Crystal  Space group  System  experiment  Theory  Remark  Result
Be$_2$(BO$_3$)(OH)·H$_2$O  P1  -  -  r2SCAN+rVV10  -  mean on site force constant (Be) 291 N/m; mean on site force constant (H) 223 N/m; mean on site force constant (B) 694 N/m; mean on site force constant (O) 445 N/m
PaWO4  I-4m2  -  -  r2SCAN+U shifted to the HSE06 gap  -  theoretical onset above band gap 0.21 eV; onset of direct absorption at 10 per μm 2.38 eV; direct absorption at 589 nm 5.1 per μm; efficiency of an ideal solar cell 0.5 μm thick by direct absorption 21.0 %
Ba$_6$Sb$_2$PN  P2$_1$/c  -  -  r2SCAN+rVV10  -  field gradient Vzz (Sb) -4.20 ×10²¹ V/m²; field gradient's asymmetry (Sb) 0.87; quadrupole coupling size (Sb) 55.2 MHz; highest NQR line (Sb) 14.9 MHz; field gradient Vzz (P) 0.98 ×10²¹ V/m²; field gradient's asymmetry (P) 0.55
triclinic Ca$_2$V$_2$O$_7$ (100)/tetragonal BaS$_3$ (001) interface  -  -  -  r2SCAN+rVV10 with HSE06 band edges  -  valence offset (film less substrate) -3.54 eV; conduction offset (film less substrate) -1.48 eV
BaSrNF  R3m  -  -  r²SCAN  -  highest mode slope 7.0 cm-1/GPa; highest mode Gruneisen parameter 0.81; least Gruneisen parameter of modes from 50 cm-1 0.81; bulk modulus 51 GPa
HgF  I4/mmm  -  volume 18.25 Å³/atom (diffraction)  LDA  -  volume 17.0 Å³/atom
HfPd$_2$Au$_4$  C2/m  -  -  r²SCAN  -  unscreened plasma energy of free electrons 3.61 eV; least unscreened plasma energy over polarisations 2.74 eV; plasmonic quality −ε1/ε2 at 633 nm 0.04; sunlight absorbed by an opaque piece 41 %; daylight through a 10 nm film 20 %; width of hyperbolic range 0.00 eV
Al$_2$Te$_5$  C2/m  p-type carriers  -  HSE06 with spin–orbit coupling  -  Seebeck coefficient at 600 K (doping 1e+18 per cm³) 632 μV/K; Seebeck coefficient at 600 K (doping 1e+19 per cm³) 434 μV/K; Seebeck coefficient at 600 K (doping 1e+20 per cm³) 247 μV/K; Seebeck coefficient at 600 K (doping 1e+21 per cm³) 94 μV/K
Ag2Fe(BO3)2  P-1  -  -  r2SCAN+U  -  plasma frequency 0.31 eV; rms Fermi velocity 0.74 ×10⁵ m/s; resistivity times mean free path 408 ×10⁻¹⁶ Ω m²; lowest plasma frequency 0.17 eV; highest plasma frequency 0.38 eV; resistivity times mean free path along best axis 297 ×10⁻¹⁶ Ω m²
purple plague (AuAl$_2$)  Fm$\bar{3}$m  dilute S impurity  -  r²SCAN  it replaces Au; with a chemical potential of -1.45 eV for the replaced atom  heat of solution from its element -0.23 eV
Fm-3m HoTe(100) on P-3m1 Ho2O2Se(01-11)  -  -  -  r2SCAN+rVV10  this method failed a lab check: work of separation  work of separation 0.44 J/m²
Er$_6$Ni$_2$Sn  Immm  -  -  r²SCAN  -  shear modulus 28.7 GPa; Young's modulus 74.9 GPa; Poisson ratio 0.31; density 9.38 g/cm³; hydrostatic bulk modulus 64.2 GPa; universal anisotropy index 0.08
MgMnCl$_4$  R$\bar{3}$m  -  -  r2SCAN+U+rVV10  -  mean Bader basin volume (Mg) 5.5 Å³; mean Bader basin volume (Mn) 11.1 Å³; mean Bader basin volume (Cl) 29.5 Å³
BiS$_2$  C2/m  -  -  HSE06 with spin–orbit coupling  -  undoped Seebeck coefficient (best conducting, 900 K) -311 μV/K; undoped Seebeck coefficient (second, 900 K) -48 μV/K; undoped Seebeck coefficient (third, 900 K) -505 μV/K
Sc$_3$Se$_2$S$_2$  C2/m  -  -  r²SCAN  -  resistivity at 300 K of a square wire 8 nm wide in r2SCAN, with any correction for spin-orbit coupling 45.1 μΩ cm; Drude lifetime of the electrons at 300 K in r2SCAN, with any correction for spin-orbit coupling 15.2 fs; phonon-limited resistivity at 77 K by Ziman's formula in r2SCAN, with any correction for spin-orbit coupling 3.78 μΩ cm; plasma energy in r2SCAN, with any correction for spin-orbit coupling 3.13 eV; rise of the phonon-limited resistivity with temperature at 300 K in r2SCAN, with any correction for spin-orbit coupling 0.383 % per K; ratio of the highest to the lowest resistivity by direction in r2SCAN, with any correction for spin-orbit coupling 1.80
amorphous In2O3  -  Fe on In's site  -  HSE06  this method missed its lab check; a learned potential made the glass  standard deviation over sites of the vertical level above valence band (charge +1 to 0) 0.30 eV; standard deviation over sites of the vertical level above valence band (charge -1 to 0) 0.46 eV